Simulation summary

Within PBEsol, harmonic, K2NaSb [No. 63] (element: Na) is found to have a ratio of the lowest phonon gap's upper edge to its lower (1 if there is no gap) by PBEsol of 1.22, a zero-point energy by PBEsol of 17.4 meV per atom, a vibrational entropy at 298 K by PBEsol of 192.0 J/(mol K), a mean frequency of Na's vibrations by PBEsol of 132 cm⁻¹, a mean force constant of Na by PBEsol of 30 N/m and a root-mean-square displacement of Na along one axis at 0 K by PBEsol of 0.0881 Å.
Within PET-OMAD-S (machine-learned potential), Y2ScAlN4 [No. 166] is found to have a lowest optical phonon at the zone centre (negative if imaginary) of 102.1 cm⁻¹, a mean linear thermal expansion coefficient at 300 K of 10.80 10⁻⁶/K, a thermal expansion coefficient across the c axis at 300 K of 11.68 10⁻⁶/K, a thermal expansion coefficient along the c axis at 300 K of 9.045 10⁻⁶/K, a mean Grüneisen parameter at 300 K of 2.188 and a heat capacity at constant pressure at 300 K of 160.72 J/(mol K).
Within PBEsol, harmonic, at constant volume, antiperovskite Ca3BiN [No. 221] (element: N, at: R) is found to have a harmonic heat capacity at 298 K by PBEsol of 114.0 J/(mol K).
Within PBEsol, quasi-harmonic to first order, at constant pressure, with the electrons' part, if any, E-phase TiNiSi is found to have a heat capacity at constant pressure at 300 K by PBEsol of 66.3 J/(mol K).
Within PBEsol, Na4Mg3ZnAs4 [No. 121] is found to have a mean linear thermal expansion coefficient at 300 K of 22.41 10⁻⁶/K, a mean Grüneisen parameter at 300 K of 1.379, a heat capacity at constant pressure at 300 K of 290.5 J/(mol K) and an entropy at 298.15 K of 417.0 J/(mol K).
Within r2SCAN, harmonic, at constant volume, fluorite-type CuAl2 [Fm-3m] is found to have a harmonic heat capacity at 298 K by r2SCAN of 66.9 J/(mol K). Experiment gives CuAl2 (I4/mcm) a heat capacity of 73.56 J/(mol K) (290 to 373 K, mean over 17-100 C).
hexagonal rhenium diboride (ReB2) was studied in PET-OMAD-S (machine-learned potential), where its lowest optical phonon at the zone centre (negative if imaginary) equals 146.7 cm⁻¹, its mean linear thermal expansion coefficient at 300 K equals 4.177 10⁻⁶/K, its thermal expansion coefficient across the c axis at 300 K equals 4.395 10⁻⁶/K, its thermal expansion coefficient along the c axis at 300 K equals 3.740 10⁻⁶/K, its mean Grüneisen parameter at 300 K equals 1.359 and its heat capacity at constant pressure at 300 K equals 47.49 J/(mol K). Experiment gives ReB2 (P63/mmc) a linear thermal expansion coefficient of 4.8 10⁻⁶/K (along c, 300 K, high-temperature X-ray powder diffraction) and a linear thermal expansion coefficient of 4.5 10⁻⁶/K (in the basal plane, 300 K, high-temperature X-ray powder diffraction).
SnGe4Te5 [R3m] was studied in PET-MAD, harmonic (on a structure that the potential relaxed and DFT didn't), where its ratio of the lowest phonon gap's upper edge to its lower (1 if there is no gap) by a learned potential equals 1, its zero-point energy by a learned potential equals 18.4 meV per atom, its vibrational entropy at 298 K by a learned potential equals 457 J/(mol K) and its harmonic heat capacity at 298 K by a learned potential equals 244 J/(mol K).
Within a learned potential, harmonic, at constant volume, on a structure that the potential relaxed and DFT didn't, YPd5Be2 [No. 139] (element: Be) is found to have a harmonic heat capacity at 298 K by a learned potential of 181.6 J/(mol K).
Within PBEsol, harmonic, at constant volume, TiSiSe [No. 129] is found to have a harmonic heat capacity at 298 K by PBEsol of 66.0 J/(mol K).
Within PBEsol, KLiS [P4/nmm] is found to have a lowest optical phonon at the zone centre (negative if imaginary) of 110.8 cm⁻¹, a mean linear thermal expansion coefficient at 300 K of 26.80 10⁻⁶/K, a thermal expansion coefficient across the c axis at 300 K of 28.09 10⁻⁶/K, a thermal expansion coefficient along the c axis at 300 K of 24.20 10⁻⁶/K, a mean Grüneisen parameter at 300 K of 1.372 and a heat capacity at constant pressure at 300 K of 69.93 J/(mol K).
Ga3BP4 [No. 215] was studied in PBEsol, where its mean linear thermal expansion coefficient at 300 K equals 4.852 10⁻⁶/K, its mean Grüneisen parameter at 300 K equals 0.751, its heat capacity at constant pressure at 300 K equals 165.04 J/(mol K), its entropy at 298.15 K equals 178.40 J/(mol K) and its birefringence (extraordinary less ordinary index) equals 0.000.
CaNi5Si3 [No. 63] (temperature: 300) was studied in PET-MAD, anharmonic (SCPH), at 300 K, on a structure that the potential relaxed and DFT didn't, where its volume at 300 K by SCPH in a learned potential equals 13.74 Å³ per atom and its vibrational entropy at 300 K by SCPH in a learned potential equals 227.7 J/(mol K).
Within PBEsol, lanthanum scandate (LaScO3) [No. 187] is found to have an entropy at 298.15 K of 113.95 J/(mol K), a mean electronic relative permittivity of 4.006 and a long-wavelength refractive index (mean over directions) of 2.002. Measurements on LaScO3 (Pnma) find a refractive index of 2.11 (film, ellipsometry at 400 nm).
HfSc3B8 [P6/mmm] was studied in PBEsol, where its mean linear thermal expansion coefficient at 300 K equals 5.327 10⁻⁶/K, its mean Grüneisen parameter at 300 K equals 1.268, its heat capacity at constant pressure at 300 K equals 193.9 J/(mol K) and its entropy at 298.15 K equals 139.9 J/(mol K).
galena (PbS) [Fm-3m] (started as rocksalt) was studied in PBEsol, where its mean linear thermal expansion coefficient at 300 K equals 18.46 10⁻⁶/K, its mean Grüneisen parameter at 300 K equals 2.135, its heat capacity at constant pressure at 300 K equals 50.00 J/(mol K) and its entropy at 298.15 K equals 88.54 J/(mol K). Experimentally, it has a linear thermal expansion coefficient of 19 10⁻⁶/K (galena, 300 K), a Grüneisen parameter of 1.94 (galena), a heat capacity of 50.2 J/(mol K) (273 K) and a standard entropy of 91.2 J/(mol K) (298.15 K, evaluated compilation).
Ag [Fm-3m] (at 9 GPa) was studied in PBEsol, where its mean linear thermal expansion coefficient at 300 K equals 11.27 10⁻⁶/K, its mean Grüneisen parameter at 300 K equals 2.242, its heat capacity at constant pressure at 300 K equals 24.71 J/(mol K) and its entropy at 298.15 K equals 37.61 J/(mol K). Measurements on Ag (Fm-3m) at ambient pressure find a linear thermal expansion coefficient of 19.7 10⁻⁶/K, a Grüneisen parameter of 2.4 (300 K, nominal value) and a standard entropy of 42.712 J/(mol K) (298 K). Measurements on Ag (fcc, Fm-3m) at ambient pressure find a heat capacity of 25.2 J/(mol K) (293 K).
Within PET-OMAD-S (machine-learned potential), LiYTe2 [No. 166] is found to have an entropy at 298.15 K of 161.72 J/(mol K).
magnesium silicide (Mg2Si) [No. 225] was studied in PBE, where its lowest optical phonon at the zone centre (negative if imaginary) equals 255.7 cm⁻¹, its mean linear thermal expansion coefficient at 300 K equals 14.72 10⁻⁶/K, its mean Grüneisen parameter at 300 K equals 1.368, its heat capacity at constant pressure at 300 K equals 68.94 J/(mol K) and its entropy at 298.15 K equals 77.70 J/(mol K). When Mg2Si (Fm-3m) is measured, the linear thermal expansion coefficient is 14.8 10⁻⁶/K (CaF2 type), the Grüneisen parameter is 1.17 (polycrystal, 295 K, macroscopic value from thermal expansion and calorimetry), the heat capacity is 67.86 J/(mol K) (C1 type, 298 K) and the standard entropy is 18 cal/(mol K) (298 K).
CdZnTe2 [No. 115] was studied in PET-OMAD-S (machine-learned potential), where its lowest optical phonon at the zone centre (negative if imaginary) equals 44.52 cm⁻¹, its mean linear thermal expansion coefficient at 300 K equals 6.888 10⁻⁶/K, its mean Grüneisen parameter at 300 K equals 0.681, its heat capacity at constant pressure at 300 K equals 97.24 J/(mol K) and its entropy at 298.15 K equals 176.60 J/(mol K).
Within PBEsol, beta-lanthanum (La) is found to have a heat capacity at constant pressure at 300 K of 25.97 J/(mol K) and an entropy at 298.15 K of 59.21 J/(mol K). Experiment gives La (hexagonal close-packed, P63/mmc) a heat capacity of 27.8 J/(mol K) (273 K). Experiment gives La (hexagonal, P63/mmc) a standard entropy of 56.9 J/(mol K) (298 K).
LaRhGeSi [No. 63] was studied in PET-OMat, quasi-harmonic to first order, at constant pressure (on a structure that the potential relaxed and DFT didn't), where its heat capacity at constant pressure at 300 K by a learned potential equals 95.6 J/(mol K).
Within PBEsol, quasi-harmonic to first order, at constant pressure, thorium monoarsenide (ThAs) [No. 225] is found to have a heat capacity at constant pressure at 300 K by PBEsol of 49.4 J/(mol K).
LiCu3Zn2 [No. 164] was studied in PBEsol, quasi-harmonic to first order, at constant pressure, with the electrons' part, if any, where its heat capacity at constant pressure at 300 K by PBEsol equals 144.0 J/(mol K).
PmErCl6 [No. 174] was studied in PBEsol, quasi-harmonic to first order, at constant pressure, where its heat capacity at constant pressure at 300 K by PBEsol equals 192.8 J/(mol K).
NaNiInF6 [P312] was studied in r2SCAN+U, quasi-harmonic to first order, at constant pressure, with the electrons' part, if any, where its heat capacity at constant pressure at 300 K by r2SCAN+U equals 196.2 J/(mol K).
loellingite iron diarsenide (FeAs2) was studied in PET-OMAD-S (machine-learned potential), where its lowest optical phonon at the zone centre (negative if imaginary) equals 117.2 cm⁻¹, its mean linear thermal expansion coefficient at 300 K equals 7.446 10⁻⁶/K, its mean Grüneisen parameter at 300 K equals 1.237, its heat capacity at constant pressure at 300 K equals 68.58 J/(mol K) and its entropy at 298.15 K equals 80.31 J/(mol K). In experiments on it, the heat capacity is 70.83 J/(mol K) (loellingite, 298 K) and the standard entropy is 80.06 J/(mol K) (loellingite, 298 K).
marcasite-type RuP2 [Pnnm] was studied in PET-OMAD, quasi-harmonic to first order, at constant pressure (on a structure that the potential relaxed and DFT didn't), where its heat capacity at constant pressure at 300 K by a learned potential equals 63.0 J/(mol K).
Within PBEsol, harmonic, at constant volume, BaCaNi4P4 [No. 123] is found to have a harmonic heat capacity at 298 K by PBEsol of 225 J/(mol K).
Within self-consistent phonons (a learned potential corrected by PBEsol, on DFT's structure as the potential relaxed it when warm), cubic perovskite cesium calcium chloride (CsCaCl3) (temperature: 300) is found to have a vibrational free energy at 300 K by SCPH in a potential corrected to PBEsol of -60.0 meV per atom, a vibrational entropy at 300 K by SCPH in a potential corrected to PBEsol of 220.5 J/(mol K) and a temperature from which it is stable by SCPH in a potential corrected to PBEsol of 90 K.
BaAl2Te4 [C222] (element: Ba) was studied in PET-OMAD, harmonic (on a structure that the potential relaxed and DFT didn't), where its ratio of the lowest phonon gap's upper edge to its lower (1 if there is no gap) by a learned potential equals 1.14, its zero-point energy by a learned potential equals 25.4 meV per atom, its vibrational entropy at 298 K by a learned potential equals 303.1 J/(mol K), its harmonic heat capacity at 298 K by a learned potential equals 165.2 J/(mol K), its mean frequency of Ba's vibrations by a learned potential equals 64 cm⁻¹ and its root-mean-square displacement of Ba along one axis at 298 K by a learned potential equals 0.148 Å.
Within PBEsol, rhodium aluminide (RhAl) [No. 194] is found to have an entropy at 298.15 K of 55.00 J/(mol K).